Calculated properties

According to r²SCAN, NaFeAs in P4/nmm (remark: without LO-TO splitting) has a top optical phonon of 258 cm-1. Experimentally, it has a highest zone-centre phonon of 281 cm⁻¹ (single crystal, polarised Raman scattering).
At the GGA-PBEsol level, ZnY₂O₄ in Fd3̄m, no. 227 (remark: without LO-TO splitting) shows a top optical phonon of 547 cm-1.
According to r2SCAN+rVV10, RbHf2Br9 in P2/c (remark: without LO-TO splitting) has a top optical phonon of 244 cm-1.
According to optB88-vdW, TaTe₄ in P4/mcc, no. 124 (-0.8% [001] uniaxial strain) (remark: without LO-TO splitting) has a top optical phonon of 172 cm-1.
According to B3LYP, CaFeS₂O₈ in C2/m, no. 12 (remark: without LO-TO splitting) has a top optical phonon of 1221 cm-1.
According to GGA-PBEsol, Sr2Cu2CdO2Se2 in I4/mmm (on the lattice of Sr2Cu2ZnO2Se2) (remark: without LO-TO splitting) has a top optical phonon of 793 cm-1.
At the r2SCAN+rVV10 level, Y₃NTe₃ in P2₁/c, no. 14 (remark: without LO-TO splitting) shows a top optical phonon of 564 cm-1.
According to GGA-PBEsol, Cd3Zn4Se7 in R3m (+2% biaxial strain in the (0001) plane) (remark: without LO-TO splitting) has a top optical phonon of 232 cm-1.
According to r2SCAN+D3(BJ), ZrS3 in P21/m (+2% uniaxial strain along [100]) (remark: without LO-TO splitting) has a top optical phonon of 542 cm-1. When unstrained ZrS3 (P21/m) is measured, the highest zone-centre phonon is 527 cm⁻¹ (298 K, Ag mode, Raman).
At the MACE-MPA-0 (machine-learned potential) level, AlB2-type ZrB2 in P6/mmm (+6.75% shear strain between [11-20] and [1-100]) (remark: without LO-TO splitting) shows a top optical phonon of 804 cm-1.
At the r2SCAN, harmonic level, sulvanite Cu₃VS₄ (remark: without LO-TO splitting) shows a top optical phonon of 452 cm-1.
At the GGA-PBEsol level, KLaSe₂ in R3̄m, no. 166 (remark: without LO-TO splitting) shows a top optical phonon of 169 cm-1.
According to HSE, CsKBiF₆ in P3m1, no. 156 (remark: without LO-TO splitting) has a top optical phonon of 479 cm-1.
According to GFN1-xTB (tight binding), Ti3C in R-3c (on the lattice of Ti3O) (remark: without LO-TO splitting) has a top optical phonon of 473 cm-1.
At the HISS+SOC level, Ca₂HgSi in Fm3̄m, no. 225 (remark: without LO-TO splitting) shows a top optical phonon of 189 cm-1.
At the MACE-MPA-0 (machine-learned potential) level, ZrMn₂O₆ in P3̄1m, no. 162 (remark: not the ground state; without LO-TO splitting) shows a top optical phonon of 676 cm-1.